{"formula": "NaMgAs", "sg": "P4/nmm", "xc": "the Wannier-Mott model (on r2SCAN's masses and permittivity)", "radius of the exciton by the Wannier-Mott model [Å]": 31.2, "binding energy of the exciton by the Wannier-Mott model [eV]": 0.035}
{"formula": "berndtite (tin(IV) sulfide)", "sg": "P-3m1", "xc": "r2SCAN+D3(BJ)", "theoretical band gap [eV]": 1.75, "experiment": "band gap 2.48 eV (2H polytype, hexagonal layered, single crystal, 0 K, FTIR optical absorption)"}
{"formula": "Au3CsS2", "sg": "P-3m1", "xc": "hybrid DFT (HSE06)", "net magnetic moment [μB/atom]": 0.00}
{"formula": "SnF4", "sg": "R3m", "xc": "DFT (r2SCAN)", "Fröhlich coupling α of the electrons": 3.04, "binding of the electrons' large polaron [meV]": 160.3, "Fröhlich coupling α of the holes": 12.80, "mean energy of the longitudinal polar phonons [meV]": 51, "electronic permittivity behind the polarons": 2.51, "static permittivity behind the polarons": 8.3}
{"formula": "Cu5Te2Br", "sg": "Pnma", "xc": "DFT (r2SCAN)", "net magnetic moment [μB/atom]": 0.00}
{"formula": "potassium iodide", "sg": "Fm-3m", "xc": "r2SCAN+rVV10", "theoretical band gap [eV]": 4.58, "experiment": "band gap 6.17 eV"}
{"formula": "AlB2N2P", "sg": "P3m1", "xc": "DFT (PBEsol)", "volume [Å³/atom]": 9.5}
{"formula": "Mn2OF2", "sg": "P-3m1", "xc": "r2SCAN+rVV10", "exfoliation energy [meV/Å²]": 26.5, "exfoliation energy without the dispersion term [meV/Å²]": 9.4}
{"formula": "TaHfC", "sg": "P3m1", "case": "in the HfMoC lattice", "xc": "DFT (LDA)", "density of states within about 0.2 eV of the Fermi level [states/eV per atom]": 0.823, "mean Fermi velocity [10⁵ m/s]": 3.347}
{"formula": "3R-gallium(II) selenide", "case": "biaxially strained by +1% in the (0001) plane", "xc": "optB88-vdW", "theoretical band gap [eV]": 0.29, "experiment": "unstrained GaSe (R3m): band gap 2.0 eV"}
{"formula": "β-quartz germanium oxide", "xc": "HSE06+D3(BJ)-ATM", "theoretical band gap [eV]": 5.28, "experiment": "GeO2 (rutile, P42/mnm): band gap 4.6 eV (single crystal, spectroscopic ellipsometry)"}
{"formula": "LiCaBi", "sg": "P-62m", "xc": "r2SCAN+rVV10", "energy above competing phases [meV/atom]": 6}
{"formula": "Li5Sr4Mg11P4", "sg": "P4/nmm", "case": "substrate: InAs(001)", "xc": "DFT (r2SCAN)", "strain at the best simple match to InAs(001) [%]": 1.6, "strain at the best match to InAs(001) that keeps its symmetry [%]": 1.6, "strain at the best simple match to InAs(001) that keeps its symmetry [%]": 1.6, "smallest cell that fits InAs(001) within 2% [Å²]": 19}
{"formula": "Ge2As2Te5", "sg": "P-3m1", "xc": "r2SCAN+rVV10", "volume [Å³/atom]": 27.3}
{"formula": "rock-salt lead sulphide", "case": "biaxially strained by +3% in the (001) plane", "xc": "DFT (PBEsol)", "lowest optical phonon at the zone centre (negative if imaginary) [cm⁻¹]": -50.73}
{"formula": "Sn2TiO4", "sg": "P2_1/c", "xc": "hybrid DFT (HSE06)", "theoretical least direct gap [eV]": 2.51, "experiment": "Sn2TiO4 (P42/mbc): band gap 1.5 eV (powder, surface photovoltage spectroscopy)"}
{"formula": "TiZrMoN3", "sg": "I4mm", "xc": "RPBE", "remark": "doubtful: it includes the strain energy of another functional's geometry", "formation energy [eV/atom]": -1.18}
{"formula": "TlLu(SO4)2", "sg": "P-3m1", "xc": "hybrid DFT (HSE06)", "theoretical band gap [eV]": 6.73}
{"formula": "Sr2CuAsS", "sg": "P63/mmc", "xc": "hybrid DFT (HSE06)", "net magnetic moment [μB/atom]": 0.00}
{"formula": "GaInSeTe", "case": "2D sheet, parallel-stacked bilayer, Se on top of Te", "xc": "HSE06@PBE", "theoretical smallest direct gap [eV]": 1.893}
{"formula": "Al2BP3", "sg": "I-4m2", "xc": "RPBE", "theoretical smallest direct gap [eV]": 1.156}
{"formula": "SiC: 4H-SiC with 2 Al and 3 C added, and 2 Si removed, in charge state −1, structure 728aae", "xc": "DFT (r2SCAN)", "energy from the start [eV]": -8.61}
{"formula": "HfTaC2", "sg": "P4/mmm", "xc": "DFT (r2SCAN)", "bulk modulus [GPa]": 291}
{"formula": "CaTlI3", "sg": "Cmcm", "xc": "r2SCAN+rVV10", "net magnetic moment [μB/atom]": 0.00}